Calculated properties

Sc4Ni2RuIn in R-3m | DFT-r2SCAN | energy of formation: -0.49 eV per atom
PbHg2MgTe2S2 in C2 | DFT-r2SCAN (remark: doubtful) | hole mass (harmonic mean over directions): 1.964 m_e
NiS<sub>2</sub> in No. 186 | DFT (LDA) | density of states within about 0.2 eV of the Fermi level: 0.374 states/eV per atom
Zn<sub>3</sub>PtY in No. 63 | DFT-r2SCAN | energy of formation: -0.63 eV per atom
Zr<sub>3</sub>GeO<sub>8</sub> in No. 121, external pressure of 4.5 GPa | GLLB-SC (remark: doubtful) | hole mass (harmonic mean over directions): 2.755 m_e
W<sub>2</sub>LaRbO<sub>8</sub> in No. 12 | DFT-r2SCAN | static permittivity: 13.5
YSiF<sub>7</sub> in No. 14 | DFT-r2SCAN | bulk modulus: 71 GPa
Pt<sub>3</sub>Pd<sub>2</sub>Mn<sub>3</sub> in No. 65 | DFT-r2SCAN | nearest neighbours (Mn–Pt): 2.66 Å | nearest neighbours (Pd–Pt): 2.74 Å
Ag<sub>4</sub>NaBr<sub>6</sub> in No. 38 | r²SCAN+rVV10 | plasma frequency: 1.97 eV | rms Fermi velocity: 3.00 ×10⁵ m/s | resistivity times mean free path: 40.7 ×10⁻¹⁶ Ω m² | lowest plasma frequency: 0.69 eV | highest plasma frequency: 3.13 eV | resistivity times mean free path along best axis: 16.4 ×10⁻¹⁶ Ω m²
Zn<sub>23</sub>Y<sub>6</sub> in No. 225 | DFT-r2SCAN | vibrational free energy (50 K): 25 meV/atom | vibrational free energy (100 K): 21 meV/atom | vibrational free energy (200 K): -1 meV/atom | vibrational free energy (298 K): -34 meV/atom | vibrational free energy (600 K): -180 meV/atom | vibrational free energy (1000 K): -433 meV/atom
delafossite AgLuO<sub>2</sub> | DFT-r2SCAN | hole mass (in the ab plane): 0.94 m_e | hole mass (along c): 1.2 m_e
In<sub>2</sub>SrN<sub>2</sub> in No. 194, neutral vacant strontium site (Va<sub>Sr</sub>), vs. pure elements, 40 atoms/cell | r²SCAN+D3(BJ) (remark: doubtful) | defect formation energy: 5.32 eV
Pb<sub>3</sub>SrS<sub>4</sub> in No. 166 | DFT-HSE06 | calculated least direct gap: 1.43 eV | calculated band gap with spin-orbit coupling: 0.96 eV
triclinic Bi<sub>2</sub>Rh | r²SCAN + spin-orbit coupling (remark: The undoped crystal's own electrons and holes change the coefficient by 10 μV/K or more up to 10²¹ per cm³ at 300 K, up to 10²¹ at 600 K and up to 10²¹ at 900 K, and the second set's often at heavier doping and lower temperature too. Those values hang on the overlap, and on giving electrons and holes the same relaxation time. HSE06 gives these bands no gap) | undoped Seebeck coefficient (best conducting, 300 K): -10 μV/K | undoped Seebeck coefficient (best conducting, 600 K): -20 μV/K | undoped Seebeck coefficient (best conducting, 900 K): -26 μV/K | undoped Seebeck coefficient (second, 300 K): 23 μV/K | undoped Seebeck coefficient (second, 600 K): 46 μV/K | undoped Seebeck coefficient (second, 900 K): 61 μV/K
MgZn3O4 in Cmmm, Cd substituting for Zn (site 2 of 2), 1 in 12 | GW (G0W0@r²SCAN) | calculated widest gap near the Fermi level: 3.008 eV | calculated gap between filled and empty levels: 3.008 eV [experiment: Mg0.25Zn0.75O (alloy, wurtzite, P63mc): band gap = 3.8 eV (film, 300 K, optical absorption)]
Zr<sub>3</sub>YN<sub>4</sub> in No. 221 | DFT-r2SCAN | mean interband ε2 from 800 to 2500 nm: 4.2